compound; symmetry; system; functional; bulk modulus B_0 [GPa]; observed
SmPdIn; P-62m, hexagonal; -; r²SCAN; 90; -
MgNiRh4Ga2; P4/mmm, tetragonal; -; r²SCAN; 196; -
TiPtSi; P-62m; -; GGA-PBEsol; 205; -
Zr4NbC4; I4/m, tetragonal; -; r²SCAN; 198; -
double perovskite strontium aluminum tantalate; Fm-3m, cubic; -; r²SCAN; 188; -
MgIrSn; F-43m; -; r²SCAN; 115; -
Cd4Al3GaAs4S4; R3m, rhombohedral; -; SevenNet-0 (machine-learned potential); 55; -
C12H16FeN2O8; C2/m; -; r2SCAN+rVV10; 20; -
Cs2AgTaS4; Fddd, orthorhombic; -; r2SCAN+rVV10; 19; -
BaLaGa3O7; Cmm2, orthorhombic; -; r²SCAN; 105; -
chalcopyrite copper thiogallate; I-42d, tetragonal; r2SCAN-optimized structure; RPA; 81; bulk modulus = 94 GPa (chalcopyrite)
BaFeGaAl2; P4/mmm, tetragonal; -; r²SCAN; 59; -
LaAuOS; Cmme; -; r²SCAN; 83; -
Ti2Nb3N5; P-6m2, hexagonal; -; GGA-PBEsol; 307; -
SrMn(SeO3)2; P21/c; -; r2SCAN+U; 35; -
MgCd2Se3; Imm2, orthorhombic; -; r²SCAN; 51; -
SrInAlTe4; I222, orthorhombic; -; r²SCAN; 25; -
strontium pyroniobate; Cmcm, orthorhombic; -; r²SCAN; 131; -
Ru7Al; Fm-3m, cubic; -; r²SCAN; 299; -
palladium ditelluride; Cmc2_1, orthorhombic; -; r2SCAN+rVV10; 49; PdTe2 (trigonal layered CdI2-type, P-3m1): bulk modulus = 62.9 GPa (powder, 300 K, high-pressure XRD)
Zn4SSeTe2; I-42m; -; PET-MAD-S 1.6 (machine-learned potential); 55; -
Hf2S3Te; P3m1, trigonal; -; rVV10; 36; -
Ca6N3I2Br; P-3m1; -; r²SCAN; 57; -
BaMgPtGe2; I-4m2; -; HSE; 69; -